quartz (silica) (P3<sub>2</sub>21, trigonal), vacancy-C pair (V<sub>O</sub>–C<sub>O</sub>) by r²SCAN (remark: C_O–v_O(+2) has rearranged away from the named sites; the host may rearrange around C_O–v_O(+2); a lower state of C_O–v_O(+2) may be missing; C_O–v_O(+2) may not be converged) -> binding energy (positive if they attract) (C_O(0) + v_O(+2) → C_O–v_O(+2)) 0.85 eV
Zr2NiRuBi2 (I-42d), at 600 K by r²SCAN -> lattice thermal conductivity (a) 5.0 W/(m K), lattice thermal conductivity (b) 5.0 W/(m K), lattice thermal conductivity (c) 4.7 W/(m K)
rhombohedral Co<sub>4</sub>Ga<sub>3</sub>Pb (R-3m, rhombohedral) by r²SCAN -> energy of formation 0.12 eV/atom
rhombohedral CoNi<sub>4</sub>GeTe<sub>2</sub> (R-3m, rhombohedral) by r²SCAN -> volume 15.1 Å³/atom
tetragonal LaScO<sub>3</sub> (lanthanum scandate) (I4/mcm, tetragonal) by r²SCAN (remark: has imaginary modes; without LO-TO splitting) -> top optical phonon 742 cm-1
orthorhombic BiInS<sub>3</sub> (Cmc2<sub>1</sub>, orthorhombic) by r2SCAN+D3(BJ) -> lowest optical phonon at the zone centre (negative if imaginary) 24.62 cm⁻¹
trigonal Ni<sub>3</sub>Pt<sub>2</sub>Sn<sub>4</sub> (P3m1, trigonal) by r²SCAN -> states at Fermi level with spin-orbit coupling 0.43 per eV per atom
orthorhombic LaBi<sub>2</sub>RuO<sub>8</sub> (Cmmm, orthorhombic) by r²SCAN -> permittivity at 633 nm (ε1) 5.2, permittivity at 633 nm (ε2) 3.3
LaCuZr2N4 (Cmcm) by r2SCAN shifted to the HSE06 gap -> refractive index at long wavelengths 3.22, electronic permittivity 10.4, refractive index at 589 nm 3.18, birefringence at long wavelengths 0.086, birefringence at 589 nm 0.288, onset of direct absorption at 1 per μm 0.95 eV
Rb2AuNpO6 (I4/mmm) by r²SCAN -> theoretical least direct gap with spin-orbit coupling 0.64 eV
cubic Co<sub>3</sub>MnSe<sub>4</sub> (P-43m, cubic) by r2SCAN+U and PBEsol+U -> largest shear thickness coupling k2 2.4 %, largest clamped film e31f 0.23 C/m², largest harvesting figure 0.56 GPa
zinc-blende boron nitride by HSE06 -> theoretical least direct gap 10.65 eV; vs experimental value: BN (hexagonal layered, P63/mmc): smallest direct gap 6.36 eV (film, 300 K, photocurrent excitation spectroscopy)
monoclinic La(CN<sub>2</sub>)Cl (P2<sub>1</sub>/m, monoclinic), interstitial Cl (Cl<sub>i</sub>), in equilibrium with the phases into which the crystal would decompose by r2SCAN with HSE06 band edges (remark: further charges may be stable) -> formation energy with Fermi level at valence band top (charge +1) 4.38 eV, formation energy with Fermi level at valence band top (charge -1) 7.20 eV
orthorhombic La<sub>3</sub>Pt<sub>2</sub>Zn<sub>9</sub> (Immm, orthorhombic) by r²SCAN -> absorption of a small sphere in water (400 to 700 nm) 19 μm²/μm³, absorption of a small sphere in water (700 to 1350 nm) 4.5 μm²/μm³
Ag2O3 (Fdd2), Tm on Ag's site, in equilibrium with the phases into which the crystal would decompose by r2SCAN with HSE06 band edges -> formation energy with Fermi level in mid gap 0.55 eV
tetragonal Sc<sub>2</sub>MgGa<sub>2</sub> (P4/mbm, tetragonal) by r²SCAN -> rms displacement along one axis at 0 K (Sc) 0.049 Å, rms displacement along one axis at 0 K (Mg) 0.060 Å, rms displacement along one axis at 0 K (Ga) 0.043 Å
rhombohedral Cr<sub>2</sub>GaC (chromium gallium carbide) (R3m, rhombohedral) by r²SCAN (remark: metallic, and in good metals electrons carry most of the heat) -> bulk over shear modulus 1.33, longitudinal sound speed 6.52 km/s, transverse sound speed 3.99 km/s, mean sound speed 4.41 km/s, Debye temperature 583 K, minimum lattice thermal conductivity 1.6 W/(m K)
BaAu2Si (I-42d) by r²SCAN -> field gradient Vzz (Ba) 7.98 ×10²¹ V/m², field gradient's asymmetry (Ba) 0.00, quadrupole coupling size (Ba) 45.5 MHz, highest NQR line (Ba) 22.8 MHz, field gradient Vzz (Si) -1.51 ×10²¹ V/m², field gradient's asymmetry (Si) 0.00
trigonal Ca<sub>3</sub>ZnGe<sub>5</sub>O<sub>14</sub> (P321, trigonal) by r²SCAN -> hole mass (along c) 2.0 m_e
rhombohedral ZrTi<sub>2</sub>Fe<sub>9</sub> (R-3m, rhombohedral) by r2SCAN + SOC -> orbital moments (spins along a, Ti) -0.019 μB
HfZrO<sub>4</sub> (HZO) (Pc, monoclinic), Ta-Ga pair (Ta<sub>Hf</sub>–Ga<sub>Hf</sub>), an ordered alloy by HSE06 (remark: some electrons of Ga_Hf–Ta_Hf(-4) may be the host's own; the host may rearrange around Ga_Hf–Ta_Hf(-4); some electrons of Ta_Hf(-3) may be the host's own) -> binding energy (positive if they attract) (Ga_Hf(-1) + Ta_Hf(-3) → Ga_Hf–Ta_Hf(-4)) -0.23 eV
monoclinic NaZn(SO<sub>4</sub>)F (C2/c, monoclinic) by r²SCAN -> mean electron mass 0.52 m_e
CaNiAl5 (P4/mmm) by r²SCAN (remark: metallic, and in good metals electrons carry most of the heat) -> bulk over shear modulus 1.26, longitudinal sound speed 7.34 km/s, transverse sound speed 4.56 km/s, mean sound speed 5.03 km/s, Debye temperature 579 K, minimum lattice thermal conductivity 1.4 W/(m K)
hexagonal La<sub>2</sub>Cu<sub>2</sub>GeSi (P-6m2, hexagonal) by r²SCAN -> interband ε2 (0.5 eV) 7.2, interband ε2 (0.75 eV) 21, interband ε2 (1 eV) 30, interband ε2 (1.25 eV) 32, interband ε2 (1.5 eV) 20, interband ε2 (2 eV) 14